Calculated properties

Task: estimate the MACE-MPA-0 (machine-learned potential) result for Ag5RhPt2 (P3m1).
Answer: volume 16.8 Å³ per atom

Task: estimate the r²SCAN result for Co2Al3 (P-3m1).
Answer: volume 13.3 Å³ per atom

Task: estimate the r²SCAN result for MgSnO3 (Pnma).
Answer: volume 11.0 Å³ per atom

Q: What does r²SCAN give for Au3O2(CO3)2 (P21/c)?
A: The volume is 13.7 Å³ per atom.

Q: What does PET-MAD-S 1.6 (machine-learned potential) give for CdHgSe2 (P4/mmm) (at a pressure of 1.5 GPa)?
A: The volume is 23.0 Å³ per atom.

Q: What does r²SCAN give for La2IrO5 (I4/m) (-1.6% (100) biaxial strain)?
A: The volume is 14.5 Å³ per atom.

Task: estimate the LDA result for CdScAsS (R3m).
Answer: volume 25.6 Å³ per atom

Q: What does vdW-DF3-opt2 give for Mg10Si3O14(OH)4 (Pnn2)?
A: The volume is 9.0 Å³ per atom.
Experiment gives Mg10Si3O14(OH)4 (Pnn2) a volume of 8.94 Å³/atom (diffraction).

Q: What does r2SCAN+rVV10 give for Rb2GeSbOS3I (P21)?
A: The volume is 29.4 Å³ per atom.

Task: estimate the HSEsol result for Ti2MgZnGa2 (P-6m2) (1 + 1 superlattice).
Answer: volume 15.6 Å³ per atom

Q: What does r2SCAN+U+rVV10 give for Rb3NaTi2Cl9 (Cm)?
A: The volume is 26.2 Å³ per atom.

Q: What does r²SCAN give for Nb2AuSn (I4/mmm)?
A: The volume is 18.3 Å³ per atom.

Q: What does r²SCAN give for Ac3NpP2N8 (P-3m1)?
A: The volume is 14.7 Å³ per atom.

Task: estimate the r²SCAN result for ScGeSbTe4 (Pnma).
Answer: volume 32.1 Å³ per atom

Q: What does rVV10 give for NbAlN2 (P3m1)?
A: The volume is 12.4 Å³ per atom.

Q: What does r²SCAN give for Ti4Ni3Pd2 (C2/m)?
A: The volume is 13.9 Å³ per atom.